Simulation summary

- Ta$_{2}$RhAl$_{3}$ (space group P6$_{3}$/mmc, hexagonal): DFT (r2SCAN) average volume per atom 15.2 Å³ per atom
- TiGeO$_{4}$ (space group I$\bar{4}$m2, tetragonal): hybrid DFT (HSE06) average volume per atom 10.9 Å³ per atom
- Mn$_{3}$Ir$_{4}$ (space group I4/mmm, tetragonal): MACE-MPA-0 (machine-learned potential) average volume per atom 13.2 Å³ per atom
- Ba$_{4}$SSe$_{3}$ (space group Cmmm, orthorhombic): DFT (r2SCAN) average volume per atom 35.8 Å³ per atom
- Ba$_{5}$Sn$_{2}$Bi$_{5}$ (space group C2/m, monoclinic): r2SCAN+rVV10 average volume per atom 39.2 Å³ per atom
- Li$_{3}$V$_{2}$(HPO$_{4}$)$_{2}$(PO$_{4}$)$_{2}$ (space group P1, triclinic): r2SCAN+U average volume per atom 10.2 Å³ per atom
- SrCaCuGeSi$_{2}$ (space group Fmmm, orthorhombic): DFT (r2SCAN) average volume per atom 21.8 Å³ per atom
- RbPuSnTe$_{3}$ (space group P2$_{1}$/m, monoclinic): r2SCAN+rVV10 average volume per atom 39.2 Å³ per atom
- CuZnCoFeS$_{4}$ (space group P2$_{1}$, monoclinic): r2SCAN+rVV10 average volume per atom 18.3 Å³ per atom
- NiAs-type NiTe (space group P63/mmc): r2SCAN+rVV10 average volume per atom 18.1 Å³ per atom; vs measured: volume = 18.15 Å³/atom (diffraction)
- FeCoPd$_{2}$P$_{2}$ (space group P$\bar{4}$m2, tetragonal): DFT (r2SCAN) average volume per atom 12.5 Å³ per atom
- PtCu$_{2}$Zn$_{6}$ (space group P$\bar{3}$m1, trigonal): DFT (r2SCAN) average volume per atom 13.4 Å³ per atom
- AgCrF5 (space group C2/m): r2SCAN+U average volume per atom 14.1 Å³ per atom
- cubic strontium tin oxide: r2SCANh average volume per atom 13.3 Å³ per atom; vs measured: SrSnO3 (Pnma): volume = 13.13 Å³/atom (diffraction)
- UPt$_{2}$Al$_{3}$ (space group P6/mmm, hexagonal): hybrid DFT (HSE06) (remark: not the ground state; doubtful) average volume per atom 17.7 Å³ per atom
- KPdF$_{5}$ (space group C2/c, monoclinic): DFT (r2SCAN) average volume per atom 17.7 Å³ per atom
- CaTi$_{2}$O$_{5}$ (space group Pmmn, orthorhombic): DFT (r2SCAN) average volume per atom 12.8 Å³ per atom
- Rb2Zr(AsO4)2 (space group P-3): DFT (r2SCAN) average volume per atom 18.4 Å³ per atom
- Ti$_{4}$FeAl$_{2}$O (space group P$\bar{3}$m1, trigonal): DFT (r2SCAN) average volume per atom 14.1 Å³ per atom
- C$_{26}$H$_{6}$F$_{4}$N$_{4}$S$_{4}$ (space group P$\bar{1}$, triclinic): r2SCAN+rVV10 average volume per atom 12.1 Å³ per atom; vs measured: volume = 12.83 Å³/atom (298 K, diffraction)
- Ta$_{2}$AlB (space group P6$_{3}$/mmc, hexagonal): HISS+SOC average volume per atom 14.9 Å³ per atom
- ZnAl$_{2}$SiN$_{4}$ (space group I$\bar{4}$2m, tetragonal): r2SCAN+SOC average volume per atom 10.3 Å³ per atom
- Mg$_{2}$PdCu$_{3}$ (space group R$\bar{3}$m, rhombohedral): PET-OMat-S (machine-learned potential) average volume per atom 15.1 Å³ per atom
- Mg$_{4}$In$_{3}$ (space group I4/mmm, tetragonal): DFT (r2SCAN) average volume per atom 23.4 Å³ per atom